r2SCAN+rVV10 gives PdP2S6 (C2) a hull distance of 48 meV atom⁻¹, a cohesive energy per atom of 3.57 eV atom⁻¹ and a density ρ of 3.19 g cm⁻³.

GGA-PBEsol gives a Nb_Ti center in TiAl3 (C2/m) (substituted fraction x = 1/9) (remark: doubtful: it relaxed to a cell whose proportions differ from the given one's by over 8%) a D(E) averaged from about 0.4 eV below to about 0.4 eV above EF of 0.560 states/eV per atom.

r²SCAN gives HfSi2C3 (P3m1) a formation energy from the elements of -0.18 eV atom⁻¹.

GGA-PBEsol predicts that CaTeO3 (P21/c) has an atomic volume of 15.0 Å³/atom. As measured, CaTeO3 (P-1) has a volume of 16.45 Å³/atom (275 K, diffraction).

vdW-DF3-opt2 gives 1T-HfTe2 a D(E) averaged from about 0.2 eV below to about 0.2 eV above EF of 0.293 states/eV per atom and a ⟨vF⟩ of 4.662 10⁵ m/s.

r2SCAN+rVV10 predicts that the 119Sn Mössbauer spectrum of C14H10O4Sn (P-1) has a δ(Sn) relative to CaSnO3 or SnO2 of 2.98 mm/s, a QS(Sn) of 2.37 mm/s, a principal EFG component Vzz at the Sn site of -27.3 ×10²¹ V/m² and a Sn-site field-gradient asymmetry parameter of 0.55.

HSE06 with spin–orbit coupling gives conduction-band electrons in Ge3Sb4O12 (I-43d) a max. power factor/τ (T = 300 K) of 21 ×10¹⁰ W/(m K² s), a max. power factor/τ (T = 600 K) of 30 ×10¹⁰ W/(m K² s) and a max. power factor/τ (T = 900 K) of 33 ×10¹⁰ W/(m K² s).

r2SCAN+rVV10 and r2SCAN gives ZrSiTe4 (Cmc21) (remark: signs depend on the cell's orientation) a piezoelectric coefficient d15 of 4.1 pC/N, a piezoelectric coefficient d24 of 12.6 pC/N, a piezoelectric coefficient d31 of -2.6 pC/N, a piezoelectric coefficient d32 of 8.2 pC/N and a piezoelectric coefficient d33 of 2.6 pC/N.

r2SCAN+rVV10 with HSE06 band edges gives Nd2O2S(0001) deposited on GaAs(111)B (remark: 4f levels left out) a band offset VBM(Nd2O2S) − VBM(GaAs) of -1.51 eV and a band offset CBM(Nd2O2S) − CBM(GaAs) of 1.07 eV.

r²SCAN predicts that Zr6NiGe2 (P-62m) has a bulk modulus K of 124 GPa.

r2SCAN+U+rVV10 predicts that Tl3Mg2MnCl9 (P-3m1) has an atomic volume of 24.4 Å³/atom.

r²SCAN gives Fe4MnCoPt4Ni2 (P4mm) (1 + 1 superlattice) an atomic volume of 13.2 Å³/atom.

r2SCAN with HSE06 band edges gives a V_Si center in petedunnite (CaZnSi2O6) a number of unpaired electrons (q = +2) of 0.00, a number of unpaired electrons (q = +1) of 1, a number of unpaired electrons (q = 0) of 2, a number of unpaired electrons (q = -1) of 1, a number of unpaired electrons (q = -2) of 0.00 and a number of unpaired electrons (q = -3) of 1.

r²SCAN gives BaPdPtAu3 (P-6m2) a reflectivity (450 nm) of 48 %, a reflectivity (550 nm) of 48 %, a reflectivity (633 nm) of 53 % and a reflectivity (650 nm) of 55 %.

GGA-PBEsol predicts that RbPtO6I (P312) has an elastic stiffness coefficient c33 of 51.03 GPa, an elastic stiffness coefficient c44 of 13.49 GPa, a polycrystalline Poisson's ratio ν (Hill average) of 0.305, a polycrystalline P-wave velocity of 4.000 km/s, a transverse elastic wave velocity in the polycrystal of 2.121 km/s and a Debye temperature (elastic) of 277.0 K.

r2SCAN+rVV10 gives Ba3MgUS6 (R-3c) a spin splitting between the valence band edges of 1.35 eV and an energy of the other spin channel's band edge above the conduction band minimum of 0.63 eV.

r2SCAN+rVV10 predicts that C34H30N4S2 (P-1) has an effective mass of electrons of 2.80 m_e.

r²SCAN gives CaMgIn4S8 (R3m) (temp. 300 K) an intragrain lattice thermal conductivity along a for a grain size of 100 nm of 1.3 W/m-K, a phonon thermal conductivity in the b direction inside one 100 nm grain of 1.3 W/m-K and a c-axis κph within one 100 nm crystallite of 1.2 W/m-K.

r²SCAN gives SrCdSi (P63/mmc) a resistivity–mean free path product along the worst axis of 423 ×10⁻¹⁶ Ω m².

r2SCAN+U gives AgCoScF6 (P-31c) a shear modulus of elasticity of 15.3 GPa, a Young modulus of 41.7 GPa, a Poisson's ratio σ of 0.37, a density ρ of 4.18 g cm⁻³, a modulus of hydrostatic compression of 42.7 GPa and a universal anisotropy factor AU of 1.4.

rev-vdW-DF2 predicts that 3R-NbS2 has a density ρ of 4.51 g cm⁻³ and an energy relative to the most stable decomposition products of 6 meV atom⁻¹. When it is measured, the density is 4.4 g/cm³ (rhombohedral, 298 K).

GGA-PBEsol gives Cd4MgSe4Te (Imm2) a formation energy from the elements of -0.63 eV atom⁻¹.

r²SCAN gives NiRuZnGa (F-43m) a Ni–Ga nearest-neighbor distance of 2.54 Å, a Ni–Zn nearest-neighbor distance of 2.54 Å and a Ru–Zn nearest-neighbor distance of 2.54 Å.

r2SCAN+rVV10 gives Pt3GeBi5 (P31m) an average QTAIM atomic volume of Pt of 22.1 Å^3, an average QTAIM atomic volume of Ge of 21.6 Å^3 and an average QTAIM atomic volume of Bi of 26.9 Å^3.

r2SCAN+D3(BJ) gives CaMgP2Te6 (R3) an effective mass of electrons of 0.70 m_e.

r²SCAN gives BaFeRhAs2 (I-4m2) a maximum spin moment within an atomic sphere of 2.83 μ_B.

r2SCAN+rVV10 predicts that C10H11BrO2 (P21) has an average QTAIM atomic volume of C of 8.9 Å^3, an average QTAIM atomic volume of H of 6.4 Å^3, an average QTAIM atomic volume of O of 15.4 Å^3 and an average QTAIM atomic volume of Br of 34.6 Å^3.

HSE gives TaWTiC3 (R3) a theoretical energy band gap of 0.00 eV.

r²SCAN predicts that Ba3ZnB5O10(PO4) (Pmn21) has a specific heat at constant volume at 298 K of 0.466 J/(g K).

vdW-DF-cx gives a slab model of the (010) surface of Ga (about 12 Å thick, with indium in place of the outermost gallium) a theoretical energy band gap of 0.00 eV.

r²SCAN predicts that HfTaAlC (P-6m2) has an unsigned quadrupole coupling constant (QCC) of Ta of 578 MHz, a highest Ta NQR frequency of 124 MHz, a principal EFG component Vzz at the C site of 0.13 ×10²¹ V/m² and a C-site field-gradient asymmetry parameter of 0.00.

HSE gives BaGa2Sb2O7 (R32) a total magnetic moment per atom of 0.00 μB per atom.